Computed values

Compound & Symmetry & System & Theory & Remark & Result & expt. \\
\hline
monoclinic Sn4SbTe2S & P2/m & - & r2SCAN+rVV10 & - & unscreened plasma energy of the conduction electrons 4.50 eV; smallest principal Drude plasma energy ħω_p 4.32 eV; lowest plasmon energy ħω_pl 15.15 eV; −Re(ε)/Im(ε) at a wavelength of 633 nm 0.28; opaque-surface solar absorptance α_sol 33 %; visible light transmittance of a 10 nm film 11 % & - \\
orthorhombic Co2Cr & Cmcm & - & r2SCAN+SOC & - & magnetic polarization J (spin only) 1.06 T & - \\
HfZr & C2/m & - & DFT (r2SCAN) & - & EFG Vzz (Hf) 9.23 ×10²¹ V/m²; ηQ(Hf) 0.06; magnitude of the Hf quadrupole coupling constant 752 MHz; highest Hf NQR frequency 161 MHz; EFG Vzz (Zr) 4.83 ×10²¹ V/m²; ηQ(Zr) 0.05 & - \\
trigonal cobalt(II) bromide (CoBr2) & P-3m1 & at the r2SCAN+U+rVV10 geometry & r2SCAN0 & - & calculated smallest direct gap 4.99 eV & CoBr2 (P-3m1): band gap = 3.0 eV (film, 1 layer, scanning tunnelling spectroscopy) \\
monoclinic FeMnSe2I & P21/c & - & r2SCAN+rVV10 & - & total magnetic moment per atom 0.00 Bohr magnetons per atom & - \\
orthorhombic Pb2AcNaSeS3 & Immm & - & DFT (r2SCAN) & doubtful & average ε∞ 9.015; static refractive index n(0) averaged over directions 3.002 & - \\
rhombohedral ZnCu6 & R-3 & - & DFT (r2SCAN) & - & average volume per atom 11.8 A^3/atom & - \\
orthorhombic Mn2YCaO6 & Pmc21 & - & r2SCAN+U & - & intraband plasma frequency 2.52 eV; rms electron group velocity at EF 4.21 ×10⁵ m/s; figure of merit ρ0λ 35.3 ×10⁻¹⁶ Ω m²; smallest intraband plasma frequency 2.35 eV; maximum plasma frequency 2.68 eV; ρλ product along the best axis 31.1 ×10⁻¹⁶ Ω m² & - \\
monoclinic GaZn2Ca2 & C2/c & - & DFT (r2SCAN) & - & resistivity × MFP, worst axis 28.8 ×10⁻¹⁶ Ω m² & - \\
Mg6Rh5Pt & Immm & - & DFT (r2SCAN) & - & single-crystal elastic constant C11 229 GPa; single-crystal elastic constant C12 96.4 GPa; single-crystal elastic constant C13 65.8 GPa; single-crystal elastic constant C22 198 GPa; single-crystal elastic constant C23 95.8 GPa; single-crystal elastic constant C33 229 GPa & - \\
trigonal V2SnBaO8 & P-3 & at T = 300 K & DFT (r2SCAN) & - & lattice thermal conductivity κL 1.2 W/m-K; phonon thermal conductivity of the isotopically pure crystal 1.2 W/m-K; lattice contribution to the thermal conductivity with 100 nm grains 1.2 W/m-K; phononic thermal diffusivity 0.62 mm²/s; heat capacity at constant volume (Cv) 1.98 MJ/(m³ K) & - \\
hexagonal CoK6S4 & P63mc & (11-20) surface, K-terminated, with KS beneath & r2SCAN+rVV10 & - & empty surface state depth below EC 0.28 eV; azimuthally averaged tensile surface stress 0.0 N/m & - \\
hexagonal potassium diselenide (K2Se2) & P-62m & - & r2SCAN+SOC & The undoped crystal's own electrons and holes change the coefficient by 10 μV/K or more up to 10¹⁹ per cm³ at 900 K, and the second set's often at heavier doping and lower temperature too. Those values, of which some even have their sign reversed, hang on the gap, and on giving electrons and holes the same relaxation time. r2SCAN usually makes a gap too narrow. HSE06 gives these bands a gap of 1.54 eV & S (undoped, τ ∝ 1/DOS, 600 K) -703 uV/K; S (undoped, τ ∝ 1/DOS, 900 K) -528 uV/K & - \\
trigonal ScLiTe2 & P3m1 & - & DFT-PBEsol & - & lowest ω_opt(Γ) (< 0 if imaginary) 79.53 1/cm & - \\
monoclinic Cu3Pd2Sc4 & C2/m & - & DFT (r2SCAN) & - & intensity reflection coefficient at 450 nm 38 %; intensity reflection coefficient at 550 nm 40 %; intensity reflection coefficient at 633 nm 53 %; intensity reflection coefficient at 650 nm 55 % & - \\
Hägg carbide (Fe5C2) & - & (100) surface, terminated by a half layer of Fe, with Fe and C beneath & DFT (r2SCAN) & - & azimuthally averaged tensile surface stress 0.8 N/m & - \\